A self-trapped hole in Y2MgSe4 (Fd-3m) was studied in r²SCAN+rVV10 (remark: no self-trapped carrier was found), where its trapping energy equals 0.00 eV.

YFeSn3 (Amm2) was studied in DFT (r2SCAN), where its electrons per atom (filled shells, Sn 5p) equals 2.7 and its band centre from the Fermi level (filled shells, Sn 5p) equals -2.85 eV.

Sc2IrSn (P4/mmm) was studied in DFT (r2SCAN), where its nearest neighbours (Sc–Ir) equals 2.78 Å and its nearest neighbours (Sn–Sn) equals 3.14 Å.

Within DFT (r2SCAN), NiAg5In4 (C2/m) is found to have a volume of 20.5 Å³/atom.

Ti2ReB2 (P4/mbm) was studied in DFT (PBEsol), where its volume equals 10.9 Å³/atom. As measured, Ti2ReB2 (P4/mbm) has a volume of 11.09 Å³/atom (diffraction).

Hf3Au (Pm-3n) was studied in DFT (r2SCAN), where its interband ε2 (0.5 eV) equals 53, its interband ε2 (0.75 eV) equals 35, its interband ε2 (1 eV) equals 40, its interband ε2 (1.25 eV) equals 40, its interband ε2 (1.5 eV) equals 37 and its interband ε2 (2 eV) equals 35.

Within r²SCAN+U, Li3Co2GaO6 (P-3m1) is found to have a field gradient Vzz (Co) of -0.39 ×10²¹ V/m², a field gradient's asymmetry (Co) of 0.00, a quadrupole coupling size (Co) of 4.01 MHz, a highest NQR line (Co) of 0.860 MHz, a field gradient Vzz (Ga) of 0.75 ×10²¹ V/m² and a field gradient's asymmetry (Ga) of 0.00.

Within PET-MAD-S 1.6 (machine-learned potential), Pt2Ge3Se5 (R-3m) (remark: without LO-TO splitting) is found to have a top optical phonon of 180 cm-1.

MnPS3 (R-3) was studied in r²SCAN+rVV10, where its elastic constant (C11) equals 111 GPa, its elastic constant (C12) equals 33.4 GPa, its elastic constant (C13) equals 7.5 GPa, its elastic constant (C33) equals 32.1 GPa, its elastic constant (C44) equals 8.3 GPa and its elastic constant (C14) equals -0.2 GPa.

SrCaSb (I4/mmm) was studied in hybrid DFT (HSE06), where its electronic permittivity equals 10.9, its refractive index equals 3.30, its birefringence equals 0.104, its reflectance below the gap equals 0.286 and its electronic polarisability equals 18.7 Å³ per formula unit.

The 119Sn Mössbauer spectrum of BiSnSe (Cm) was studied in r²SCAN+rVV10, where its mean isomer shift against CaSnO3 or SnO2 equals 3.22 mm/s.

Within DFT (r2SCAN), GdBe2B4O8(BO3) (Pna21) is found to have a hole mass (along c) of 4.1 m_e and a hole mass (along b) of 7.9 m_e.

The vacancy–Na complex (v_Zn–Na_Zn) in wurtzite ZnO (P63mc) was studied in hybrid DFT (HSE06) (remark: the host may rearrange around Na_Zn–v_Zn(0)), where its transition level above valence band (0/-2) equals 1.22 eV and its transition level below conduction band (0/-2) equals 1.31 eV.

Within DFT (r2SCAN), Sr2(CN2)ICl (Cm) is found to have a field gradient Vzz (Cl) of -2.90 ×10²¹ V/m², a field gradient's asymmetry (Cl) of 0.73, a quadrupole coupling size (Cl) of 5.73 MHz and a highest NQR line (Cl) of 3.11 MHz.

Within r²SCAN+rVV10, Cs5OsTa4OF29 (P1) is found to have a bulk modulus of 20 GPa.

Within PET-MAD-S 1.6 (machine-learned potential), BaLuPd2Ga2 (P-3m1) (remark: without LO-TO splitting) is found to have a top optical phonon of 174 cm-1.

Within r²SCAN with HSE06 band edges, an O vacancy defect (v_O) in BaCa2MgSi2O8 (P-3) (6g (0.12, 0.35, 0.68)) (remark: further charges may be stable) is found to have a transition level above valence band (+2/0) of 3.46 eV, a transition level below conduction band (+2/0) of 3.47 eV, a transition level above valence band (0/-1) of 6.62 eV, a transition level below conduction band (0/-1) of 0.31 eV, a transition level above valence band (-1/-2) of 6.65 eV and a transition level below conduction band (-1/-2) of 0.28 eV.

Within DFT (r2SCAN), KSn2(AsO4)3 (R-3c) is found to have an energy above hull of 13 meV/atom, a cohesive energy of 4.39 eV/atom, a density of 4.17 g/cm³ and a formation energy with spin-orbit coupling of -1.604 eV/atom.

Sc8Sb (I4/mmm) was studied in DFT (r2SCAN), where its net moment equals 0.00 μB/atom.

Y2Zn3 (Cmcm) was studied in DFT (r2SCAN), where its bulk modulus equals 69 GPa.

Within LAK, Ni2NbAl (Fm-3m) is found to have a volume of 13.6 Å³/atom.

Within r²SCAN+U, Na3Ca2WO6 (C2/m) is found to have a largest spin moment within a sphere of 0.44 μB.

Hf2ON2 (P21/c) was studied in DFT (r2SCAN), where its energy above hull equals 94 meV/atom, its cohesive energy equals 7.40 eV/atom, its density equals 11.43 g/cm³ and its formation energy with spin-orbit coupling equals -2.371 eV/atom.

Within DFT (r2SCAN), the (01-12) surface of PbLaGaTiO6 (R3) is found to have a surface energy of 1.11 J/m2.